{"compound": "Cu2MnIn", "space_group": "Fm-3m", "system": "(100) surface, ending in half a plane of Cu over MnIn", "method": "DFT-r2SCAN", "mean of the two principal surface stresses (tension positive) [N/m]": 0.7}
{"compound": "KSb", "space_group": "P2₁/c", "system": "O(Sb) center, crystallographic site 4e at (0.32, 0.6, 0.29), synthesis conditions most favoring the defect", "method": "r2SCAN+rVV10 with HSE06 band edges", "formation energy with the Fermi level at midgap [eV]": 1.74}
{"compound": "magnesiocoulsonite (MgV₂O₄)", "method": "r2SCAN+rVV10", "remark": "not the ground state", "average DOS within approximately ±0.4 eV of the Fermi level [states/eV per atom]": 0.510, "spin polarization near the Fermi level [%]": 99.39, "maximum atom-resolved spin moment [Bohr magnetons]": 1.641, "experiment": "ordered moment = 0.47 μB (for V, the component along c, at a low temperature, by neutron diffraction, on a single crystal)"}
{"compound": "ScInZnSe₃", "space_group": "Cmcm", "system": "+1% isotropic strain within the (010) plane", "method": "DFT-PBEsol", "remark": "doubtful", "⟨ε∞⟩": 11.01, "mean long-wavelength refractive index": 3.319}
{"compound": "Cu₂CTe₃", "space_group": "Imm2", "method": "r2SCAN+rVV10", "computed Eg [eV]": 0.00}
{"compound": "NaHf2N3", "space_group": "P-3m1", "method": "vdW-DF3-opt2", "atomic volume [Å³/atom]": 12.6}
{"compound": "Zn₂(O₂)F₄", "space_group": "C2/m", "method": "r2SCAN+rVV10 shifted to the HSE06 gap", "principal refractive index at 589 nm (39° from a)": 1.45, "refractive index at 589 nm in a direction 32° from the b axis": 1.47, "index of refraction at 589 nm for light polarized 15° from the c-axis": 1.53}
{"compound": "CsSBr₂", "space_group": "C2", "method": "r2SCAN + SOC", "SOC-induced valence-band spin splitting [meV]": 13, "α (VB spin splitting) [eV Å]": 0.22, "spin-orbit-induced spin splitting in the conduction band [meV]": 21, "spin-splitting coefficient αCB [eV Å]": 0.13}
{"compound": "Zr₂Ru₃Sb₂", "space_group": "R3m", "system": "for T = 600 K", "method": "DFT-r2SCAN", "ω at 50% κph accumulation (100 nm grains) [cm⁻¹]": 98, "ω at 90% κph accumulation (100 nm grains) [cm⁻¹]": 178}
{"compound": "SrLaN₂", "space_group": "C2/m", "method": "DFT-r2SCAN", "ρλ product along the least favorable axis [×10⁻¹⁶ Ω m²]": 148, "spin polarisation of the current [%]": 100}
{"compound": "Cu₂ZnMnTe₄", "space_group": "I4̄2m", "method": "r2SCAN + SOC", "Cu orbital magnetic moment (spin quantization axis along c) [Bohr magnetons]": 0.003, "orbital contribution to the Cu magnetic moment with spins oriented along the a axis [Bohr magnetons]": 0.004}
{"compound": "hexagonal GeO₂", "system": "Y(Ge)–V(O) pair", "method": "PBE0", "remark": "the host may rearrange around Y_Ge–v_O(-1)", "(+/-) level relative to the valence band maximum [eV]": 4.05}
{"compound": "La₃Pt₂Si₂N₃", "space_group": "I4/mmm", "method": "DFT-r2SCAN", "principal EFG component Vzz at the Si site [×10²¹ V/m²]": -3.40, "quadrupole asymmetry parameter for silicon": 0.00}
{"compound": "CaZn₂P₂", "space_group": "P3̄m1", "method": "HSE06 + SOC", "thermopower S (undoped, T = 900 K) [uV/K]": -155}
{"compound": "Cd4S3Te", "space_group": "Pmn21", "method": "r2SCAN+D4", "atomic volume [Å³/atom]": 27.3}
{"compound": "(001)-oriented B₂AsP surface", "space_group": "P4̄m2", "system": "terminated by a half layer of As, with B beneath", "method": "DFT-r2SCAN", "out-of-plane displacement of outer arsenic atoms (positive away from the slab centre) [angstrom]": 0.28}